Q: What does PBEsol give for Hf4ZnP (I422, tetragonal)?
A: The density of states within about 0.2 eV of the Fermi level is 0.808 states/eV per atom, the shear modulus (Hill average) is 76.64 GPa, the Young's modulus (Hill average) is 194.5 GPa, the elastic constant C11 is 213.7 GPa, the elastic constant C12 is 110.0 GPa and the elastic constant C13 is 95.63 GPa.

Task: estimate the r²SCAN result for RuIr4Co3 (P4/mmm).
Answer: density of states within about 0.2 eV of the Fermi level 1.063 states/eV per atom, spin polarisation near the Fermi level -19.30 % and largest spin moment on one atom 2.061 μB

Task: estimate the optB88-vdW result for Co2TiAl (P4/mmm, tetragonal).
Answer: density of states within about 0.2 eV of the Fermi level 0.633 states/eV per atom, mean Fermi velocity 2.921 10⁵ m/s, spin polarisation near the Fermi level 28.49 % and largest spin moment on one atom 0.446 μB
In the lab, Co2TiAl (Fm-3m) shows an ordered moment of 0.35 μB (for Co).

Q: What does vdW-DF2 give for PtTaS2Te2 (P3m1)?
A: The density of states within about 0.2 eV of the Fermi level is 0.601 states/eV per atom.

Task: estimate the TASK result for NaNi2In2 (C2/m) (on the lattice of SrNi2In2).
Answer: density of states within about 0.2 eV of the Fermi level 0.520 states/eV per atom

Task: estimate the r²SCAN result for Au3AgSn3 (Cm, monoclinic) (in the unit cell of Ni3AgSn3).
Answer: density of states within about 0.2 eV of the Fermi level 0.273 states/eV per atom

Q: What does SCAN give for MnIrCoGe (F-43m, cubic) (under 12 GPa pressure)?
A: The density of states within about 0.2 eV of the Fermi level is 0.234 states/eV per atom, the mean Fermi velocity is 6.166 10⁵ m/s, the spin polarisation near the Fermi level is 97.03 % and the largest spin moment on one atom is 3.414 μB.

Task: estimate the r²SCAN result for TiTa4Fe5 (P4/mmm, tetragonal).
Answer: density of states within about 0.2 eV of the Fermi level 0.588 states/eV per atom, spin polarisation near the Fermi level 62.96 % and largest spin moment on one atom 1.506 μB

Task: estimate the PBEsol result for NbMo7 (P4/mmm) (at 20 GPa).
Answer: density of states within about 0.2 eV of the Fermi level 0.519 states/eV per atom

Q: What does LDA give for HfTi2InC (P4/mmm, tetragonal)?
A: The density of states within about 0.2 eV of the Fermi level is 0.709 states/eV per atom.

Task: estimate the r²SCAN result for Au5Cd4 (I4/mmm, tetragonal).
Answer: density of states within about 0.2 eV of the Fermi level 0.283 states/eV per atom

Task: estimate the LAK result for NaCl-type indium arsenide (under 4 GPa pressure).
Answer: density of states within about 0.2 eV of the Fermi level 0.524 states/eV per atom and mean Fermi velocity 7.573 10⁵ m/s

Task: estimate the HSE06 result for CuNbAl2 (P4/mmm, tetragonal).
Answer: density of states within about 0.2 eV of the Fermi level 0.211 states/eV per atom and mean Fermi velocity 7.257 10⁵ m/s

Q: What does HSEsol give for Ta2PtCu3 (R-3m, rhombohedral)?
A: The density of states within about 0.2 eV of the Fermi level is 0.532 states/eV per atom.

Task: estimate the HSE06 result for CaCuZn2 (R3m, rhombohedral).
Answer: density of states within about 0.2 eV of the Fermi level 0.405 states/eV per atom and mean Fermi velocity 8.225 10⁵ m/s

Q: What does GAM give for KNaIn2Si2 (P4mm, tetragonal)?
A: The density of states within about 0.2 eV of the Fermi level is 0.162 states/eV per atom.

Task: estimate the SCAN+rVV10 result for TaWS3Se (P3m1, trigonal).
Answer: density of states within about 0.2 eV of the Fermi level 0.407 states/eV per atom

Q: What does HSE06 give for SrAuCuGe2 (I-4m2, tetragonal)?
A: The density of states within about 0.2 eV of the Fermi level is 0.274 states/eV per atom.

Task: estimate the LDA result for Ge2TiTe4 (C2/m, monoclinic).
Answer: density of states within about 0.2 eV of the Fermi level 0.364 states/eV per atom

Task: estimate the optB88-vdW+SOC result for CaPtMnSi2 (I-4m2).
Answer: density of states within about 0.2 eV of the Fermi level 0.796 states/eV per atom, largest spin moment on one atom 2.454 μB and largest orbital moment on one atom, in size 0.014 μB

Task: estimate the GAM result for Ti4CuGa5 (P4/m).
Answer: density of states within about 0.2 eV of the Fermi level 0.696 states/eV per atom

Q: What does rSCAN give for W3Si4 (I4/mmm)?
A: The density of states within about 0.2 eV of the Fermi level is 0.176 states/eV per atom.

Q: What does HISS give for La3RuSb (Pm-3m)?
A: The density of states within about 0.2 eV of the Fermi level is 0.691 states/eV per atom, the shear modulus (Hill average) is 22.62 GPa, the Young's modulus (Hill average) is 59.90 GPa, the Poisson's ratio (Hill average) is 0.324, the longitudinal speed of sound in a polycrystal is 3.608 km/s and the transverse speed of sound in a polycrystal is 1.841 km/s.

Task: estimate the v2-sregTM result for HfTiAg (I4mm, tetragonal).
Answer: density of states within about 0.2 eV of the Fermi level 0.473 states/eV per atom and mean Fermi velocity 4.065 10⁵ m/s